DFT results

Formula	Space group	System	Theory	Remark	Result	experiment
tetragonal ordered Mg0.2Cd0.8S	I-4, #82	(110) surface plane, a half-occupied layer of S termination above Cd, S and Cd, from the bulk band edges	HSE06	-	surface electron affinity χ 4.79 eV	-
Eu3GaO6	Cmc21	-	r²SCAN	-	rms displacement u_rms of Eu along [100] at T = 298 K 0.069 Å; u_rms(Eu) along b at 298 K 0.069 Å; √⟨u_c²⟩ of Eu at 298 K 0.066 Å; rms displacement u_rms of Ga along [100] at T = 298 K 0.079 Å; u_rms(Ga) along b at 298 K 0.071 Å; √⟨u_c²⟩ of Ga at 298 K 0.062 Å	-
tetragonal Cu3SbTe4	I-42m, #121	(110) surface plane	r²SCAN+rVV10	-	surface energy σ 0.43 J/m^2	-
orthorhombic U3Ni5Al19	Cmcm, #63	-	r²SCAN	-	mass per unit volume 5.80 g/cm3	-
tetragonal Ca4BiTeSBr	I-4m2, #119	-	PBEsol	-	calculated band gap 1.00 eV	-
trigonal Sr3Ga3SbSi2O14	P321, #150	-	r²SCAN	-	mass-specific heat capacity at 300 K 0.479 J g⁻¹ K⁻¹	-
orthorhombic Sr3GeTe4	Pmn21, #31	-	r²SCAN+rVV10	-	elastic tensor component C44 11.4 GPa; elastic tensor component C55 10.6 GPa; elastic tensor component C66 11.2 GPa	-
monoclinic Ca3Ga2Sn4	C2/m, #12	-	r²SCAN	-	density of states at the Fermi level with spin-orbit coupling 0.22 per eV per atom	-
TiP2S6	R3	-	r²SCAN+rVV10	-	bulk-to-shear modulus ratio 1.45; longitudinal wave speed c_L 4.22 km s⁻¹; S-wave velocity V_S 2.53 km s⁻¹; average acoustic velocity 2.80 km s⁻¹; Debye temperature 297 K; minimum lattice thermal conductivity κ_min 0.66 W/m-K	-
stannite copper cadmium germanium sulfide	-	-	r²SCAN	-	highest thickness-shear piezoelectric coupling K² 1.8 %; largest effective transverse piezoelectric coefficient of a clamped film 0.27 C/m²; energy harvesting figure of merit in the optimum orientation 0.75 GPa	-
orthorhombic barium orthosilicate	-	-	r²SCAN	-	atomic volume 16.0 Å^3/atom	volume 15.84 Å³/atom (diffraction)
monoclinic PtHfO4	P2/c, #13	-	r²SCAN	-	lattice thermal conductivity along the a axis at 300 K from the Boltzmann transport equation with r2SCAN 17.65 W/m-K; κ_ph(300 K) parallel to b from the Peierls–Boltzmann equation at the r²SCAN level 17.39 W/m-K; κ_L,c(300 K) from DFT (r2SCAN) + phonon BTE 22.91 W/m-K; phonon mean-free-path at a normalised accumulated thermal conductivity of 0.5 at 300 K (Peierls–Boltzmann equation, r²SCAN) 118.6 nm; isotope-pure κ_ph at T = 300 K, averaged over directions (BTE, r2SCAN) 19.40 W/m-K; 4ph scattering rate Γ_4ph normalised by the total rate for heat-carrying modes at 300 K (BTE with r2SCAN force constants) 2.9 %	-
orthorhombic SrAg2GeTe4	I222, #23	-	r²SCAN+rVV10	-	mass per unit volume 6.04 g/cm3; E_compound − E_competing phases 27 meV/atom; E_coh 3.33 eV/atom; DOS at the Fermi level 0.06 per eV per atom	-
trigonal ordered Cd0.5Zn0.5Te	P3m1, #156	tellurium-site vacancy (V_Te), on the 1b lattice site, (x, y, z) = (1/3, 2/3, 0.85)	r²SCAN+rVV10 with HSE06 band edges	further charges may be stable	trap level E_t − E_v (0/2+) 0.21 eV; trap depth E_c − E_t (0/2+) 1.48 eV; trap level E_t − E_v (2−/0) 1.57 eV; trap depth E_c − E_t (2−/0) 0.12 eV	-
Sn3Hg3S2Te4	Pm	-	HSE06	-	calculated band gap 0.00 eV	-
cubic PtBiSb	P213, #198	(110) surface plane	r²SCAN+rVV10	-	work function Φ 4.47 eV	-
triclinic C7H13CoN12	P-1, #2	-	r²SCAN+rVV10	-	energy spacing of the two uppermost valence bands 0.06 eV	-
Na2C2O4	P21/c	-	r²SCAN	-	E_above_hull 22 meV/atom; E_coh 5.24 eV/atom; mass per unit volume 2.39 g/cm3	-
tetragonal Rb2HfF6 (rubidium hexafluorohafnate)	P42/mnm, #136	-	HSE06	-	calculated smallest direct band-gap energy E_g,dir 8.81 eV; calculated E_g^SOC 8.81 eV; calculated minimum direct band gap with spin-orbit coupling 8.81 eV	-
tetragonal Zr2CuGa2	P4/mbm, #127	-	r²SCAN	-	V_zz(Zr) -7.33 ×10²¹ V/m²; EFG asymmetry parameter η at the Zr site 0.15; abs(C_Q) for Zr 31.2 MHz; highest Zr NQR frequency 9.31 MHz; V_zz(Cu) -2.28 ×10²¹ V/m²; EFG asymmetry parameter η at the Cu site 0.00	-
Zr2Ni4GaSb	C2/m	-	HISS	-	D(E) averaged from about 0.4 eV below to about 0.4 eV above E_F 0.362 states/eV per atom	-
tetragonal HfZr2Ni4Bi4	I-42m, #121	-	r²SCAN	-	Frohlich constant for electrons 0.105; electron polaron stabilization energy 3.0 meV; polaron-renormalized electron effective mass 0.32 m_0; hole Fröhlich coupling constant 0.162; stabilisation energy of the hole polaron 4.6 meV; polaron-renormalized hole effective mass 0.69 m_0	-
orthorhombic Sc6Ni5Ag	Cmmm, #65	-	r²SCAN	-	absorptive part of the interband relative permittivity at 0.5 eV 16; absorptive part of the interband relative permittivity at 0.75 eV 13; absorptive part of the interband relative permittivity at 1 eV 13; absorptive part of the interband relative permittivity at 1.25 eV 7.8; absorptive part of the interband relative permittivity at 1.5 eV 5.8; absorptive part of the interband relative permittivity at 2 eV 6.8	-
monoclinic Ta2Se3(10-1)/hexagonal CdS(10-10) junction	-	-	r²SCAN+rVV10	this method failed a lab check: work of separation	work per unit area to separate the interface into two free surfaces 0.37 J/m^2	-
tetragonal ZrH2(101)/cubic TiC(100) junction	-	-	r²SCAN+rVV10	-	work per unit area to separate the interface into two free surfaces 2.86 J/m^2; shortest interatomic distance across the interface 1.99 Å; Φ(film) − Φ(substrate) -0.993 eV	-
Mg7Zn2	C2/m	no spin	r²SCAN	-	formation energy -0.01 eV/atom	-
orthorhombic K2Cu2Cl5	Ima2, #46	-	r²SCAN+U+rVV10	-	K 3p orbital occupancy per atom 6.0; E_F-referenced center of mass of the occupied K 3p partial DOS -12.73 eV; Cu 3d orbital occupancy per atom 9.6; E_F-referenced center of mass of the occupied Cu 3d partial DOS -2.83 eV; Cl 3p orbital occupancy per atom 5.6; E_F-referenced center of mass of the occupied Cl 3p partial DOS -3.04 eV	-
Ba2CaSeO6	Fm-3m	-	r²SCAN	-	E_above_hull 0.0 meV/atom; E_coh 4.95 eV/atom; mass per unit volume 5.89 g/cm3	-
Hf4InGaC2	R3m	-	the Boltzmann equation for a metal (on r²SCAN's electron-phonon coupling, with PBEsol's spin-orbit correction)	-	electron mean free path λ at 300 K (r2SCAN, with any SOC correction) 2.4 nm; intrinsic (phonon-limited) resistivity ρ at 300 K 104.21 μΩ cm; r2SCAN resistivity of a square wire of width 8 nm at 300 K, including any spin-orbit correction 88.4 μΩ cm; electron Drude lifetime τ_D at T = 300 K from r2SCAN, with spin–orbit correction if any 4.5 fs; ρ_max/ρ_min over directions (r2SCAN, SOC-corrected where applicable) 7.24; phonon-limited resistivity at 300 K along the most conductive direction (r2SCAN, with any spin-orbit correction) 74.27 μΩ cm	-
rhombohedral K2ScIO6	R-3m, #166	-	HSE06	-	calculated band gap 3.90 eV	-
C14H14Cl2N2O4Zn	C2/c	-	r²SCAN+rVV10	-	hole effective mass along b 1.2 m_0; hole eff. mass (21° from [101]) 35 m_0	-
trigonal NiPt2O6	P-31m, #162	-	r²SCAN+U	-	free-carrier plasma energy without interband screening 1.32 eV; smallest principal Drude plasma energy ħω_p 1.11 eV; lowest plasmon excitation energy 1.41 eV; transparency bandwidth above the plasmon resonance 0.00 eV; solar-weighted absorptance of an optically thick sample 72 %; T_vis of a 10 nm film 73 %	-